First-principles data

With HSE06 + SOC, we obtain for Ga5P3Se3 in Pmm2 an intrinsic thermopower at 900 K with a scattering rate proportional to the density of states of -805 μV K⁻¹. With r²SCAN+rVV10, we obtain for C$_{12}$H$_{36}$I$_{4}$O$_{6}$S$_{6}$Zn in #148 an energy above hull (E$_{hull}$) of 123 meV/atom, an atomisation energy per atom of 3.71 eV atom⁻¹, a D$_{calc}$ of 2.32 g cm⁻³ and a formation energy E$_{f}$ calculated with spin–orbit coupling (SOC) of -0.328 eV atom⁻¹. With PBEsol, we obtain for MgZrRuRh in #99 an elastic modulus C$_{13}$ of 94.44 GPa, an elastic modulus C$_{33}$ of 239.9 GPa, an elastic modulus C$_{44}$ of 60.52 GPa, a polarization-averaged intraband plasma energy of 4.882 eV, a bare in-plane plasma frequency ω$_{p}$,ab of 4.754 eV and a c-axis Drude plasma frequency of 5.127 eV. With r2SCAN, we obtain for Be$_{2}$(BO$_{3}$)F in #61 a cell volume per atom of 9 Å^3/atom. Experimentally, Be2(BO3)F (C2/c) has a volume of 10.13 Å³/atom (diffraction). With r²SCAN+rVV10 shifted to the HSE06 gap, we obtain for InSnAsSe in #156 a n$_{o}$(589 nm) of 3.80 and a n (E ∥ c, λ = 589 nm) of 3.97. With PBEsol, we obtain for Ba$_{2}$ScBiO$_{6}$ in #148 an E$_{form}$ of -2.5 eV atom⁻¹. With r2SCAN, we obtain for Rb$_{2}$Pb$_{2}$Ti$_{2}$O$_{7}$ in #164 an EFG V$_{zz}$ (Ti) of 3.39 ×10²¹ V/m², a titanium electric field gradient (EFG) asymmetry parameter of 0.00, a size of the Ti NMR quadrupolar coupling C$_{Q}$ of 20.3 MHz and a position of the highest-frequency peak in the titanium NQR spectrum of 4.34 MHz. With r2SCAN, we obtain for MgMo$_{2}$O$_{7}$ in #14 (at 300 K) a cubic anharmonic force as a percentage of the harmonic force at classical thermal displacements of 14. Calculations on rucklidgeite (PbBi$_{2}$Te$_{4}$) with evGW0 yield a computed E$_{g}$ of 0.8 eV. In experiments on it, the band gap is 0.23 eV (an indirect gap, at 17 K, by angle-resolved photoemission, on a single crystal). With PBEsol+DMFT, we obtain for CsNiF3 in Pm-3m (remark: not the ground state) a maximum long-time d-shell magnetic moment in the paramagnetic phase of 1.944 Bohr magnetons and a largest instantaneous d-shell magnetic moment of 1.958 Bohr magnetons. Calculations on C$_{14}$H$_{10}$N$_{2}$O$_{6}$V in #2 with r²SCAN+rVV10 yield an energy above hull (E$_{hull}$) of 185 meV/atom, an atomisation energy per atom of 5.44 eV atom⁻¹ and a D$_{calc}$ of 1.77 g cm⁻³. Calculations on RbKAuP in #11 with r2SCAN (remark: without LO-TO splitting) yield a highest Γ-point phonon frequency of 312 cm^-1. Calculations on a neutral Cd vacancy (site 2 of 3) in Cd6S5Se in P31m (36-atom cell) with HSE06 (remark: doubtful) yield a M$_{tot}$ per cell of 2 Bohr magnetons. With r²SCAN+rVV10, we obtain for In2SnSe in R3m a cell volume per atom of 33 Å^3/atom. With r²SCAN + SOC, we obtain for p-type conduction in monoclinic HgBeTe2 in Cm (remark: The undoped crystal's own electrons and holes change the coefficient by 10 μV/K or more up to 10¹⁸ per cm³ at 900 K, and the second set's often at heavier doping and lower temperature too. Those values hang on the gap, and on giving electrons and holes the same relaxation time. r2SCAN usually makes a gap too narrow. HSE06 gives these bands a gap of 1.37 eV) a Seebeck coefficient at 300 K and a carrier concentration of 1e+18 cm⁻³ of 352 μV K⁻¹, a Seebeck coefficient at 300 K and a carrier concentration of 1e+19 cm⁻³ of 175 μV K⁻¹, a Seebeck coefficient at 300 K and a carrier concentration of 1e+20 cm⁻³ of 68 μV K⁻¹ and a Seebeck coefficient at 300 K and a carrier concentration of 1e+21 cm⁻³ of 30 μV K⁻¹. Calculations on C54 TiSi$_{2}$ in #70 with BLYP yield an E$_{form}$ of -0.2 eV atom⁻¹. In the lab, it shows a formation enthalpy of -171 kJ/mol (solute-solvent drop calorimetry). Calculations on PtAu2Al6 in Immm with r2SCAN yield a cell volume per atom of 18 Å^3/atom. With r²SCAN+rVV10, we obtain for HgZn$_{5}$S$_{6}$ in #156 a computed E$_{g}$ of 1.3 eV. With r²SCAN+U shifted to the HSE06 gap, we obtain for CoTcF$_{6}$ in #148 a n$_{o}$(589 nm) of 1.67 and a n (E ∥ c, λ = 589 nm) of 1.68. Calculations on monoclinic Ca2ZnIrO6 in C2/m with r²SCAN and HSE06 yield a highest polar LO phonon frequency of 765 cm^-1. With LDA, we obtain for PbGe$_{2}$Br$_{6}$ in #12 (remark: doubtful: it includes the strain energy of another functional's geometry) an E$_{form}$ of -0.9 eV atom⁻¹. Calculations on a vanadium self-interstitial in LaV$_{2}$O$_{6}$(IO$_{3}$) in #57 with DD-RSH-CAM (remark: further charges may be stable) yield a transition level (5+/4+) above E$_{v}$ of 0.79 eV, a transition level (5+/4+) below E$_{c}$ of 4.52 eV, a transition level (4+/3+) above E$_{v}$ of 1.74 eV, a transition level (4+/3+) below E$_{c}$ of 3.57 eV, a transition level (3+/+) above E$_{v}$ of 3.01 eV and a transition level (3+/+) below E$_{c}$ of 2.30 eV. Calculations on NaFeP$_{2}$O$_{7}$-II with r²SCAN+U shifted to the HSE06 gap yield a refractive index n at 7° from [100] (λ = 589 nm) of 1.71, a refractive index for 589 nm light polarised parallel to the b-axis of 1.74 and a n (λ = 589 nm, E nearly ⊥ ab) of 1.76. With r2SCAN, we obtain for NaBa4Sb3O12 in Im-3m (at 600 K) a cubic anharmonic force as a percentage of the harmonic force at classical thermal displacements of 23, a 100 × τ$_{4ph}$⁻¹/τ$_{total}$⁻¹ for heat-carrying modes of 18 and an off-diagonal contribution to lattice thermal conductivity in percent of 31.